DFT results

With PET-OMAD-S (machine-learned potential), we obtain for Al3InP4 (P-43m) an α_V/3 (300 K) of 3.310 ppm/K, a heat-capacity-weighted average of the mode Grüneisen parameters at 300 K of 0.476, a Cp (300 K) of 170.16 J/(mol K) and an entropy S at T = 298.15 K of 195.20 J/(mol K).
Calculations on Al3P2Sb (P3m1, No. 156) with PET-OMAD-S (machine-learned potential) yield a min. optical phonon freq. at Γ (imag. as negative) of 60.06 cm-1, an α_V/3 (300 K) of 3.306 ppm/K, a linear thermal expansion coefficient perpendicular to the c axis at 300 K of 3.917 ppm/K, an α_c at 300 K of 2.083 ppm/K, a heat-capacity-weighted average of the mode Grüneisen parameters at 300 K of 0.439 and a Cp (300 K) of 129.54 J/(mol K).
With PET-OMAD-S (machine-learned potential), we obtain for ilmenite-type LiNbO3 (R-3, No. 148) an α_V/3 (300 K) of 21.03 ppm/K, a linear thermal expansion coefficient perpendicular to the c axis at 300 K of 11.29 ppm/K, an α_c at 300 K of 40.51 ppm/K, a heat-capacity-weighted average of the mode Grüneisen parameters at 300 K of 1.663, a Cp (300 K) of 99.00 J/(mol K) and an entropy S at T = 298.15 K of 94.80 J/(mol K). In the lab, LiNbO3 (R3c) shows a linear thermal expansion coefficient of 11.1 10⁻⁶/K (polycrystal, 293 K), a linear thermal expansion coefficient of 15.4 10⁻⁶/K (in the basal plane, linear coefficient of a quadratic expansion fit), a linear thermal expansion coefficient of 7.6 10⁻⁶/K (single crystal, along c, 298 K) and a heat capacity of 94.5 J/(mol K) (300 K). In the lab, LiNbO3 (hexagonal, R3c) shows a standard entropy of 85.4 J/(mol K) (298 K).
Calculations on half-Heusler TaRuSb (element: Sb) with r2SCAN, harmonic yield a band-edge frequency ratio f_upper/f_lower of the first phononic bandgap calculated with r2SCAN (1 if no gap exists) of 1, a r2SCAN ZPE of 31.6 meV per atom, a harmonic vibrational entropy at 298 K from r2SCAN of 96.9 J/(mol K), a C_v (r2SCAN, harmonic, T = 298 K) of 70.5 J/(mol K), a centroid of the Sb-projected phonon DOS calculated with r2SCAN of 165 cm-1 and a 1D u_rms(Sb) at 298 K (r2SCAN) of 0.061 angstrom.
Calculations on Pb3CdTe4 (R-3m, No. 166) with GGA-PBEsol yield a min. optical phonon freq. at Γ (imag. as negative) of 40.70 cm-1, an α_V/3 (300 K) of 19.08 ppm/K, a heat-capacity-weighted average of the mode Grüneisen parameters at 300 K of 2.115, a Cp (300 K) of 204.56 J/(mol K) and an entropy S at T = 298.15 K of 430.16 J/(mol K).
Calculations on Ti3Mo2Si3C (P63/mcm, No. 193) with r2SCAN, quasi-harmonic to first order, at constant pressure, with the electrons' part, if any yield a r2SCAN isobaric heat capacity at 300 K of 192.6 J/(mol K).
With a learned potential, harmonic, on a structure that the potential relaxed and DFT didn't, we obtain for PbBi3F2 (P-3m1, No. 164) a MLIP ratio of the top to the bottom of the first phonon gap (1 if gapless) of 1.03, a vibrational zero-point energy calculated with a machine learning force field of 20.5 meV per atom and a MLIP vibrational entropy S_vib at 298 K of 288.6 J/(mol K).
Calculations on rock-salt PbSe with GGA-PBEsol yield an α_V/3 (300 K) of 19.69 ppm/K, a heat-capacity-weighted average of the mode Grüneisen parameters at 300 K of 2.211, a Cp (300 K) of 51.06 J/(mol K) and an entropy S at T = 298.15 K of 101.56 J/(mol K). In experiments on it, the linear thermal expansion coefficient is 19.5 10⁻⁶/K (rock-salt, 300 K), the Grüneisen parameter is 1.65 (NaCl type), the heat capacity is 50.2 J/(mol K) and the standard entropy is 102.51 J/(mol K).
With GGA-PBEsol, we obtain for 2H-CuGaO2 (P63/mmc, No. 194) a min. optical phonon freq. at Γ (imag. as negative) of 51.62 cm-1, an α_V/3 (300 K) of 6.675 ppm/K, a linear thermal expansion coefficient perpendicular to the c axis at 300 K of 9.263 ppm/K, a heat-capacity-weighted average of the mode Grüneisen parameters at 300 K of 1.089, a Cp (300 K) of 77.92 J/(mol K) and an entropy S at T = 298.15 K of 83.96 J/(mol K). As measured, CuGaO2 (R-3m) has a standard entropy of 83.3 J/(mol K) (298 K).
Calculations on PrPd2Hg4Tl3 (I-4m2) with a learned potential, quasi-harmonic to first order, at constant pressure, on a structure that the potential relaxed and DFT didn't yield a constant-pressure heat capacity at 300 K from a machine-learning potential of 256 J/(mol K).
Calculations on AlSbO4 (P2/c, No. 13) with r2SCAN, harmonic yield a band-edge frequency ratio f_upper/f_lower of the first phononic bandgap calculated with r2SCAN (1 if no gap exists) of 1, a r2SCAN ZPE of 84.6 meV per atom and a harmonic vibrational entropy at 298 K from r2SCAN of 78.6 J/(mol K).
With r2SCAN, quasi-harmonic to first order, at constant pressure, with the electrons' part, if any, we obtain for ThPaC2 (R-3m, No. 166) a r2SCAN isobaric heat capacity at 300 K of 92.8 J/(mol K).
Calculations on PtTe (R-3m) with PBEsol with the coupling to phonons yield a Sommerfeld coefficient of 3.21 mJ/(mol K²). Measurements on it find a Sommerfeld coefficient of 3 mJ/(mol K²) (from 0.63 to 2.3 K, from the heat capacity, on a single crystal).
With PET-MAD, harmonic (on a structure that the potential relaxed and DFT didn't), we obtain for KW2O6 (P4/mmm, No. 123) a MLIP ratio of the top to the bottom of the first phonon gap (1 if gapless) of 1, a vibrational zero-point energy calculated with a machine learning force field of 61.3 meV per atom, a MLIP vibrational entropy S_vib at 298 K of 180.0 J/(mol K) and a harmonic heat capacity at 298 K by a learned potential of 179.1 J/(mol K).
Calculations on Heusler Cu2ZrIn with r2SCAN, harmonic, at constant volume yield a C_v (r2SCAN, harmonic, T = 298 K) of 96.0 J/(mol K).
Calculations on NiMnO2 (R-3m, No. 166) with harmonic phonons (r2SCAN+U, with PBE+U's Born charges) yield a ratio of upper to lower edge of the lowest phonon band gap (r2SCAN+U, 1 if no gap) of 1, a phonon zero-point energy E_ZP from r2SCAN with a Hubbard U correction of 55.3 meV per atom, a vibrational contribution to the entropy at T = 298 K from r2SCAN with a Hubbard U correction of 82.0 J/(mol K) and a C_V at 298 K (harmonic, r²SCAN+U) of 82.8 J/(mol K).
Calculations on NaCl-type KH with PET-OMAD-S (machine-learned potential) (remark: doubtful) yield an α_V/3 (300 K) of 45.54 ppm/K, a heat-capacity-weighted average of the mode Grüneisen parameters at 300 K of 1.393, a Cp (300 K) of 39.64 J/(mol K) and an entropy S at T = 298.15 K of 52.50 J/(mol K). When it is measured, the linear thermal expansion coefficient is 31.9 10⁻⁶/K (295 to 543 K, in situ synchrotron powder XRD) and the heat capacity is 37.91 J/(mol K) (B1, 298 K).
With PBEsol, harmonic, at constant volume, we obtain for TaN (P63/mmc, No. 194) a harmonic lattice specific heat at 298 K computed with the PBEsol functional of 37.4 J/(mol K). In experiments on TaN (ε, hexagonal, P-62m), the heat capacity is 41 J/(mol K).
With GGA-PBE, we obtain for zinc-blende ZnS (F-43m, No. 216) an α_V/3 (300 K) of 7.591 ppm/K, a heat-capacity-weighted average of the mode Grüneisen parameters at 300 K of 0.864, a Cp (300 K) of 45.60 J/(mol K) and an entropy S at T = 298.15 K of 60.18 J/(mol K). In the lab, it shows a linear thermal expansion coefficient of 6.8 10⁻⁶/K (cubic, 300 K), a Grüneisen parameter of -0.14 (zincblende, low-temperature limit, from thermal expansion), a heat capacity of 46 J/(mol K) (298.15 K, evaluated table of thermochemical data) and a standard entropy of 57.7 J/(mol K) (sphalerite, 298.15 K).
Calculations on B1 CsH with GGA-PBEsol (remark: doubtful) yield an α_V/3 (300 K) of 35.04 ppm/K, a heat-capacity-weighted average of the mode Grüneisen parameters at 300 K of 0.994, a Cp (300 K) of 41.30 J/(mol K) and an entropy S at T = 298.15 K of 72.12 J/(mol K). Experimentally, it has a heat capacity of 40.6 J/(mol K) (298 K).
Calculations on Al3Ge5Si2As2 (P-4m2, No. 115) with PBEsol, quasi-harmonic to first order, at constant pressure, with the electrons' part, if any yield a constant-pressure heat capacity at 300 K calculated with PBEsol of 269 J/(mol K).
With PBEsol, quasi-harmonic to first order, at constant pressure, we obtain for AlB2-type TaB2 (P6/mmm) a constant-pressure heat capacity at 300 K calculated with PBEsol of 51.0 J/(mol K). As measured, it has a heat capacity of 48.12 J/(mol K) (AlB2 type).
With a learned potential, harmonic, on a structure that the potential relaxed and DFT didn't, we obtain for GdIrBe2H2 (R-3m, No. 166) (element: H) a MLIP ratio of the top to the bottom of the first phonon gap (1 if gapless) of 2.37, a vibrational zero-point energy calculated with a machine learning force field of 99.7 meV per atom, a MLIP vibrational entropy S_vib at 298 K of 112.2 J/(mol K), a H-projected average phonon frequency ⟨ω⟩ (ML potential) of 1049 cm-1 and a single-axis rms vibrational amplitude of hydrogen at 298 K with a machine learning interatomic potential of 0.148 angstrom.
With r2SCAN, harmonic, at constant volume, we obtain for BaInPbH (P3m1, No. 156) (element: Ba) a C_v (r2SCAN, harmonic, T = 298 K) of 83.2 J/(mol K).